First-principles data

| formula | symmetry | case | experimental value | method | remark | result |
|---|---|---|---|---|---|---|
| Pd₂Zn₇Zr₃ | R3̄m | - | - | r²SCAN | - | volume 16.2 Å³/atom |
| CoMgO₇P₂ | P1̄ | - | - | r2SCAN+U shifted to the HSE06 gap | - | refractive index at 589 nm (at 35° from c) 1.65; refractive index at 589 nm (at 54° from a) 1.68; refractive index at 589 nm (at 31° from b) 1.69 |
| Cu₂Hf₂Pd (100) | P4/mbm | 3.4-Å-thick slab | - | vdW-DF-C09 | doubtful | density of states within about 0.2 eV of the Fermi level 0.973 states/eV per atom |
| Fe₁₁Si₄V | R3̄m | - | - | r²SCAN | - | formation energy -0.24 eV/atom |
| GeLa₇N₅ | Cmcm | - | - | r²SCAN | - | states at the Fermi level 0.31 per eV per atom |
| Ge₆Ni₆Sc | P6/mmm | - | volume 13.41 Å³/atom (diffraction) | r²SCAN | - | volume 13.2 Å³/atom |
| AuSb₃ | R3̄m | - | - | r2SCAN+rVV10 | - | density 9.15 g/cm³; energy above competing phases 43 meV/atom; cohesive energy 3.05 eV/atom; states at Fermi level 0.45 per eV per atom |
| FrAgCu2TeSe | Cm | 1 + 1 superlattice | - | r2SCAN+D3(BJ)-ATM | - | calculated band gap 1.52 eV |
| Ag₂PtSr₂ | Cmcm | - | - | r²SCAN | - | nearest neighbours (Pt–Ag) 2.77 Å; nearest neighbours (Sr–Pt) 3.11 Å |
| H₅KO₈P₂ | P2₁/c | - | - | r²SCAN | - | mean phonon frequency (K) 109 cm-1; mean phonon frequency (H) 1541 cm-1; mean phonon frequency (P) 624 cm-1; mean phonon frequency (O) 498 cm-1 |
| ZnSnP₂ (110)/CuGaSe₂ (110) | - | - | - | r2SCAN+rVV10 | not checked against measurements | valence offset (film less substrate) -0.29 eV; conduction offset (film less substrate) 0.43 eV |
| Ba₂Se₅Zn₃ | Cmcm | - | - | r²SCAN | - | formation energy -1.34 eV/atom |